First-principles data

At the PBEsol+DMFT level, Al8NiSc2 in P4/mmm shows an electronic specific heat coefficient of 7.46 mJ/(mol K²).
According to PBEsol+DMFT, ordered Ta0.5Nb0.5 in Cmme has an electronic specific heat coefficient of 3.554 mJ/(mol K²). When Ta0.5Nb0.5 (alloy, Im-3m) is measured, the Sommerfeld coefficient is 6.3 mJ/(mol K²).
At the PBEsol+DMFT level, the (110) face of CuNiCoTi in P4mm (thickness t = 4.2 Å) shows an electronic specific heat coefficient of 9.436 mJ/(mol K²).
According to PBEsol+DMFT, the (010) face of AlNbHf2 in Cmcm (thickness t = 4.9 Å) has an electronic specific heat coefficient of 5.832 mJ/(mol K²).
According to PBEsol+DMFT, V4CN3 in Pmm2 has an electronic specific heat coefficient of 16.408 mJ/(mol K²).
According to PBEsol+DMFT, rutile RuO2 has an electronic specific heat coefficient of 14.409 mJ/(mol K²). When it is measured, the Sommerfeld coefficient is 5.13 mJ/(mol K²) (from 1.1 to 10 K, from the heat capacity, on a single crystal).
At the PBEsol+DMFT level, Pd7V in Fm-3m shows an electronic specific heat coefficient of 31.744 mJ/(mol K²).
At the PBEsol+DMFT level, Fe2AlB2 in Cmmm shows an electronic specific heat coefficient of 26.540 mJ/(mol K²).
According to PBEsol+DMFT, a two-dimensional structure of GeTiTe3 in R-3 (1-layer-thick film) has an electronic specific heat coefficient of 15.995 mJ/(mol K²).
According to PBEsol+DMFT, BiZnTiLa2AsO2 in I212121 has an electronic specific heat coefficient of 16.968 mJ/(mol K²).
At the PBEsol+DMFT level, a (0001) surface slab of Nb2Ta2Hf (≈10-Å-thick layer with the outermost Ta substituted by Ti, indices in the ordered crystal's lattice basis) shows an electronic specific heat coefficient of 20.285 mJ/(mol K²).
At the PBEsol+DMFT level, Pd5Ag2Sb in I4/mmm shows an electronic specific heat coefficient of 7.264 mJ/(mol K²).
According to PBEsol+DMFT, AlNi2Mg in P4/mmm has an electronic specific heat coefficient of 5.700 mJ/(mol K²).
According to PBEsol+DMFT, VWHfN3 in Imm2 has an electronic specific heat coefficient of 8.532 mJ/(mol K²).
According to PBEsol+DMFT, PtSnTiSe6 in P3m1 (+2.4% (0001) biaxial strain) has an electronic specific heat coefficient of 3.942 mJ/(mol K²).
According to PBEsol+DMFT, Ni2GaS3 in Cc has an electronic specific heat coefficient of 21.630 mJ/(mol K²).